Computed values

1. monoclinic C11H12N2O (P21): r2SCAN+rVV10 elastic constant C46 -0.1 GPa
2. tetragonal magnesium tetrahydridoborate (P42nm): r2SCAN energy above hull (E_hull) 31 meV per atom, cohesive energy (E_coh) 3.20 eV per atom, density ρ 0.95 g/cm^3; vs measured: density = 0.987 g/cm³ (δ)
3. monoclinic Sr2MnReO6 (P21/c): HSE06 max. abs. magnetic moment per Mn atom (within atomic spheres) 4.16 μ_B, max. abs. magnetic moment per Re atom (within atomic spheres) 0.38 μ_B
4. trigonal IrCu2 (P-3m1): r2SCAN L* 85, color coordinate a* 1, yellowness (b*) 4, chroma (C*_ab) 5
5. ZnSnxSi1−xP2 (x = 0.125) (I-42d), configurationally random alloy: r2SCAN atomic volume 19.4 Å3/atom
6. baddeleyite-type hafnium(IV) oxide, defect pair of Sc on the Hf site and Mg on the Hf site (Sc_Hf–Mg_Hf): r2SCAN (remark: the host may rearrange around Mg_Hf–Sc_Hf(+2); the host may rearrange around Mg_Hf–Sc_Hf(+1)) transition level ε(+1/+2) measured from the VBM -0.19 eV
7. monoclinic KCmGeS4 (P21): r2SCAN+rVV10 DOS effective mass m_d* of the conduction band 1.9 m_0, N_c at 300 K 6.4e+19 cm^-3, E(next same-spin CB) − E(lowest CB) 0.16 eV, effective hole mass 0.95 m_0, effective hole mass for density of states calculations 2.3 m_0, N_v at 300 K 8.5e+19 cm^-3
8. tetragonal Ba2IrPt3Sn4 (P-4m2): r2SCAN ε_1 at 633 nm -7.9, imaginary part of the dielectric function at 633 nm 13
9. rhombohedral CaIn2SnO6 (R3), neutral F at an interstitial site (F_i), cell size N_atoms = 30: PBEsol net spin magnetization integrated over the cell 0.997 μ_B, largest atomic spin magnetic moment 0.174 μ_B
10. cubic SrF2 (Fm-3m): AFQMC atomic volume 16.2 Å3/atom; vs measured: volume = 16.26 Å³/atom (diffraction)
11. tetragonal ordered FeSe0.5S0.5 (P4mm): r2SCAN+rVV10 conduction-band effective mass 1.90 m_0
12. monoclinic dibarium trisilicate (P21/c), H at an interstitial site (H_i): r2SCAN with HSE06 band edges transition level ε(-1/+1) measured from the VBM 4.14 eV, transition level ε(-1/+1) measured down from the CBM 2.16 eV
13. Ti7Sn3O20 (Cmmm): HSE06 calculated minimum vertical gap between the valence and conduction bands 3.30 eV, bandgap calculated with spin–orbit coupling (SOC) 3.30 eV
14. cubic MgZrCo4 (F-43m): r2SCAN total magnetic moment per atom 0.88 μB/atom
15. vertical MoO3/HfNCl heterostructure of monolayers: HSE06 with r2SCAN's spin-orbit shift (remark: unreliable, as it has next to no gap) calculated bandgap of HfNCl 3.37 eV, calculated bandgap of MoO3 3.04 eV
16. trigonal Ba3YFe2O9 (P3m1): r2SCAN+U energy above hull (E_hull) 8 meV per atom, density ρ 5.96 g/cm^3